formula & symmetry & case & theory & remark & result & lab value \\
\hline
C-type Sc2O3 & - & V_Sc-Al_Sc associate & hybrid DFT (HSE06) & - & Eb for Fermi energy at mid-gap (positive if bound) -0.16 eV; Eb for Fermi energy at the conduction band edge (positive if bound) -0.27 eV; Eb for neutral defects (positive if bound) 0.43 eV & - \\
LaSc2Mg & P4mm & - & DFT (r2SCAN) & - & mean atomic volume 27.7 A^3/atom & - \\
TlMnGaSe3 & P21/m & - & r²SCAN+rVV10 & - & energy above the convex hull 86 meV per atom; cohesive energy 3.50 eV/atom; D_calc 6.03 g cm⁻³; ΔEf with SOC -0.651 eV/atom & - \\
zinc-blende GaAs & F-43m & - & r²SCAN+rVV10 & - & shear modulus μ 48 GPa; tensile modulus 118 GPa & shear modulus = 46.6 GPa, Young's modulus = 117 GPa \\
La3CuGeSe7 & P6_3, no. 173 & - & r²SCAN+rVV10 & - & energy above the convex hull 0.0 meV per atom; cohesive energy 4.96 eV/atom; D_calc 6.00 g cm⁻³ & - \\
D024 TiNi3 & - & at 600 kelvin & DFT (r2SCAN) & metallic, and in good metals electrons carry most of the heat; by r2SCAN, their part is 31 W/(m K) at 300 K; the lattice part leaves out scattering by electrons, so may be too high & lattice thermal conductivity (κl) along [100] 8.3 W/(m·K); phonon thermal conductivity along b 8.3 W/(m·K); κL along c 8.1 W/(m·K) & - \\
RuCu7 & Fm-3m, no. 225 & - & PET-OMat-S (machine-learned potential) & without LO-TO splitting & highest-frequency Γ mode without LO–TO splitting 263 cm^-1 & - \\
post-perovskite CaIrO3 & - & - & AM05 & - & bulk modulus 170 GPa & bulk modulus = 180.2 GPa (powder, in situ x-ray diffraction under pressure) \\